DFT results

We ran r²SCAN on barium orthotitanate [Fmm2] and found that its net spin moment is 0.0 Bohr magnetons per atom.

We ran r²SCAN+rVV10 on sodium hexafluorostannate [I4/m] and found that its ΔEf is -2.9 eV atom⁻¹.

When Li₂AlZn [Pmma] (2 + 2 superlattice) is calculated with GGA-PBE, the near-Fermi-level density of states (DOS, window half-width ≈ 0.4 eV) is 0.230 states/eV per atom.

We ran HSE on VAlNAs [P3m1] and found that its net spin moment is 0.5 Bohr magnetons per atom.

When MgIn2Se4 [I-4] is calculated with r²SCAN+rVV10, the crystallographic density Dx is 4.80 g cm⁻³, the E_compound − E_competing phases is 11 meV/atom and the cohesive energy is 3.47 eV atom⁻¹.

When RhCuAl₂ [P3m1] (on the lattice of AgCuAl2) is calculated with r²SCAN (remark: doubtful), the near-Fermi-level density of states (DOS, window half-width ≈ 0.2 eV) is 0.495 states/eV per atom.

We ran isotropic Eliashberg theory in PBEsol on TiTe [P4/nmm] and found that its superconducting Tc within the isotropic approximation to Eliashberg theory is 0.0 K.

We ran r²SCAN+D3(BJ) on a sheet of Si3GeC2O4 [C2] (2 layers) and found that its computed E_gap is 2.2 eV.

We ran GGA-PBEsol on fluorite-type LaH2 [Fm-3m] and found that its near-Fermi-level density of states (DOS, window half-width ≈ 0.2 eV) is 0.318 states/eV per atom, its average Fermi velocity is 5.074 10⁵ m/s, its free-carrier plasma energy averaged over all directions is 3.940 eV and its ⟨ρλ⟩ (orientational average) is 16.76 10⁻¹⁶ Ω m². When LaH2 (Fm-3m) is measured, the plasma energy is 3.88 eV (film, ellipsometry).

We ran GGA-PBEsol on AlGaF₆ [R-3] (remark: doubtful) and found that its linear thermal expansion coefficient parallel to the c axis at 300 K is 1.266 10⁻⁶/K.

When gold [Fm-3m] is calculated with LDA, the near-Fermi-level density of states (DOS, window half-width ≈ 0.4 eV) is 0.301 states/eV per atom, the Hill shear modulus is 25.53 GPa, the Hill Young's modulus EH is 73.37 GPa, the single-crystal elastic constant C11 is 212.9 GPa, the single-crystal elastic constant C12 is 184.1 GPa and the single-crystal elastic constant C44 is 37.44 GPa. Experimentally, Au (Fm-3m) has a shear modulus of 28 GPa (hard), a Young's modulus of 78 GPa (fcc), a C11 of 192.44 GPa (single crystal, 296.5 K), a C12 of 163.1 GPa (fcc, 300 K) and a C44 of 43.6 GPa (fcc, single crystal).

We ran PW91 on Cs₂AgGaCl₆ [P-3m1] (+1.6% uniaxial strain along [0001]) and found that its computed smallest direct gap is 2.431 eV.

When K₂BaW₂O₈ [R-3m] is calculated with r²SCAN (remark: without LO-TO splitting), the maximum zone-center phonon frequency (no LO-TO splitting) is 950 cm^-1.

When Al2WO6 [P-31m] is calculated with r²SCAN, of the electrons alone, at long wavelengths, the index of refraction (n) is 2.200 and the birefringence Δn is 0.161.

We ran PET-OMAD-S (machine-learned potential) on hexagonal lithium antimonide [P6₃/mmc] (remark: without LO-TO splitting) and found that its maximum zone-center phonon frequency (no LO-TO splitting) is 424 cm^-1.

We ran r²SCAN+rVV10 on LiBaCl₃ [Pm-3m] and found that its volume is 22 Å3/atom.